At the DFT (PBEsol) level, RbLaS2 (space group R-3m) (on the lattice of KLaS2) shows an electron effective mass m* of 0.60 m_e.
At the r2SCAN meta-GGA level, Sc2OsTl (space group P4/mmm) shows a D_calc of 10.19 g/cm3, an energy relative to competing phases of -46 meV/atom, an atomisation energy per atom of 5.06 eV/atom and a D(E_F) of 0.31 per eV per atom.
At the DFT (PBE) level, AlPS (space group P213) shows a magnetic moment per atom of 0.00 μ_B/atom.
According to DFT (PBE), Bi4Ti3Er (space group Fmmm, No. 69) has a bulk modulus of 73 GPa.
At the DFT (PBEsol) level, BeMg3 (space group P6_3/mmc, No. 194) (remark: doubtful: the cell and its end members may not have kept one structure) shows a ΔE_mix vs. P63/mmc Be and P63/mmc Mg of 243.1 meV/atom.
According to DFT (PBEsol), Al2Ti (space group Fm-3m, No. 225) has a D_calc of 2.914 g/cm3, a mean nearest-neighbour (NN) spacing of 2.661 angstrom, a lattice constant a of 6.146 angstrom and an average nearest-neighbor distance at the 8-coordinate Ti site of 2.661 angstrom. In experiments on Al2Ti (I41/amd), the density is 3.512 g/cm³ (X-ray density).
According to r2SCAN meta-GGA, AlB2-type MgB2 (space group P6/mmm) (at 10 GPa) has a DOS within ~0.2 eV of E_F of 0.211 states/eV per atom, a mean magnitude of the group velocity on the Fermi surface of 8.887 10⁵ m/s, an isotropically averaged Drude plasma energy of 7.329 eV, a ħω_p,ab of 7.447 eV, a Drude plasma frequency for light polarized along c of 7.087 eV and a ρ × λ (directional average) of 8.871 10⁻¹⁶ Ω m². Experiment gives MgB2 (P6/mmm) a plasma energy of 6.3 eV (roughly, along c, from the spectral weight below 1.7 eV, at room temperature, by ellipsometry and reflectivity, on a single crystal). Experiment gives MgB2 (P6/mmm) at ambient pressure a plasma energy of 6.3 eV (in the basal plane, 295 K, ellipsometry and reflectivity).
At the DFT (PBEsol) level, TaScBa2O6 (space group Pmm2, No. 25) (biaxially strained by -3% in the (010) plane) shows a lowest optical phonon frequency at Γ (imaginary shown as negative) of 84.82 cm-1.
According to r2SCAN+rVV10, HgI4 (space group C222) has a formation energy from the elements of -0.11 eV/atom.
According to r2SCAN meta-GGA, AlMo2Nb (space group Fm-3m, No. 225) has a D_calc of 8.14 g/cm3, an energy relative to competing phases of 226 meV/atom, an atomisation energy per atom of 5.37 eV/atom and a D(E_F) of 0.84 per eV per atom.
According to r2SCAN+rVV10, chalcopyrite CdSiP2 has a D_calc of 3.99 g/cm3 and an atomisation energy per atom of 3.59 eV/atom. In the lab, it shows a density of 3.97 g/cm³ (298 K, pycnometry).
According to r2SCAN meta-GGA, TaKSe2 (space group P6_3/mmc, No. 194) has an elastic shear modulus of 44 GPa and a Young's modulus of 108 GPa.
At the r2SCAN meta-GGA level, Ba2Bi (space group R-3m) shows a calculated E_gap of 0.00 eV.
According to r2SCAN+rVV10, VRhO4 (space group I4_1md, No. 109) has a D_calc of 6.00 g/cm3, an energy relative to competing phases of -30 meV/atom and an atomisation energy per atom of 5.58 eV/atom.
At the PET-OMAD-S (machine-learned potential) level, GaNi (space group R-3m, No. 166) shows a ν_VRH of 0.412.
At the DFT (PBEsol) level, Al2InNAs2 (space group I-4m2, No. 119) (biaxially strained by +1% in the (001) plane) shows a lowest optical phonon frequency at Γ (imaginary shown as negative) of 54.64 cm-1.
At the r2SCAN meta-GGA level, CaZnSi (space group P63/mmc) shows an elastic shear modulus of 50 GPa and a Young's modulus of 117 GPa.
At the DFT-LDA level, rock-salt ScS (space group Fm-3m, No. 225) (at 2 GPa) (remark: without LO-TO splitting) shows a maximum zone-center phonon frequency (no LO-TO splitting) of 352 cm-1.
According to HSE06 hybrid DFT, AgAuF4 (space group I4/mcm) has a calculated E_g^dir of 3.54 eV, a D_calc of 6.66 g/cm3 and an energy relative to competing phases of -108 meV/atom.
At the r2SCAN+rVV10 level, Th3U2Pd2Pt13 (space group P4/mmm) shows a D_calc of 17.95 g/cm3, an energy relative to competing phases of 18 meV/atom, an atomisation energy per atom of 6.97 eV/atom and a D(E_F) of 0.43 per eV per atom.
According to MS2, Rb2B2SeS5 (space group P21) (remark: doubtful: it includes the strain energy of another functional's geometry) has a formation energy from the elements of -0.82 eV/atom.
According to rev-vdW-DF2, ScSCl (space group P3m1) has a calculated E_gap of 2.56 eV.
According to r2SCAN meta-GGA, NaAgCl2 (space group P4/mmm) has an electron effective mass m* of 0.33 m_e.
According to r2SCAN+rVV10, CsSb (space group P2_12_12_1, No. 19) has a magnetic moment per atom of 0.00 μ_B/atom.